Computed values

- monoclinic europium sesquioxide: r²SCAN average volume per atom 15 Å³ per atom [lab value: Eu2O3 (Ia-3): volume 16.05 Å³/atom (diffraction)]
- wurtzite beryllia (P63mc, no. 186), (10-10) in-plane biaxial strain of -2%: r²SCAN average volume per atom 7 Å³ per atom [lab value: unstrained BeO (P63mc): volume 6.90 Å³/atom (diffraction)]
- monoclinic C14H8Cl2N4 (P21/c, no. 14): r2SCAN+rVV10 average volume per atom 11 Å³ per atom
- rhombohedral KMoF7 (R3, no. 146): r2SCAN+rVV10 average volume per atom 13 Å³ per atom
- La2NiPN (P21/m): r²SCAN average volume per atom 20 Å³ per atom
- orthorhombic Zr2Mo2CN3 (Imm2, no. 44): r²SCAN average volume per atom 11 Å³ per atom
- tetragonal Sc2ZnAl2 (P4/mbm, no. 127): r²SCAN average volume per atom 19 Å³ per atom
- tetragonal PdAuSn4 (P4/mmm, no. 123): r²SCAN average volume per atom 24 Å³ per atom
- monoclinic Fr4As2S5 (Cm, no. 8): r2SCAN+rVV10 average volume per atom 39 Å³ per atom
- trigonal Mg2HgZn5Se8 (P3m1, no. 156), -1.5% axial strain in the [11-20] direction: HSE06 average volume per atom 25 Å³ per atom
- Cd2HfNbO6 (R-3): r²SCAN average volume per atom 16 Å³ per atom
- triclinic CuAgBi2O4 (P1, no. 1): r²SCAN average volume per atom 19 Å³ per atom
- orthorhombic NaLi2Bi (Immm, no. 71): PBEsol average volume per atom 21 Å³ per atom
- cubic Mo6PtAg (Pm-3, no. 200): BEEF-vdW average volume per atom 16 Å³ per atom
- trigonal CdSe (cadmium selenide) (P3221, no. 154): HSE06+D3 average volume per atom 24 Å³ per atom [lab value: CdSe (P63mc): volume 28.05 Å³/atom (diffraction)]
- rhombohedral Tl2O (thallous oxide) (R-3m, no. 166): r²SCAN average volume per atom 24 Å³ per atom [lab value: volume 22.51 Å³/atom (diffraction)]
- rhombohedral YBi2NiO6 (R3, no. 146): r2SCAN+U average volume per atom 14 Å³ per atom
- UO3 (Cmcm): r2SCAN+rVV10 average volume per atom 14 Å³ per atom [lab value: UO3 (Pm-3m): volume 17.82 Å³/atom (diffraction)]
- Na5CaBr7 (Cmcm): r2SCAN+rVV10 average volume per atom 27 Å³ per atom
- cubic Cu3AsS4 (P-43m, no. 215): LDA average volume per atom 18 Å³ per atom [lab value: Cu3AsS4 (Pmn21): volume 18.46 Å³/atom (diffraction)]
- rock-salt titanium monocarbide (Fm-3m, no. 225), -0.75% axial strain in the [001] direction: AM05 average volume per atom 10 Å³ per atom [lab value: unstrained TiC (Fm-3m): volume 10.13 Å³/atom (diffraction)]
- trigonal Ti6In2N (P-3m1, no. 164): PBEsol average volume per atom 16 Å³ per atom
- monoclinic IrSbS4 (C2/m, no. 12): r2SCAN+rVV10 average volume per atom 21 Å³ per atom
- rhombohedral BaSrS2O8 (R-3, no. 148), at 10 GPa: PBEsol0+SOC average volume per atom 12 Å³ per atom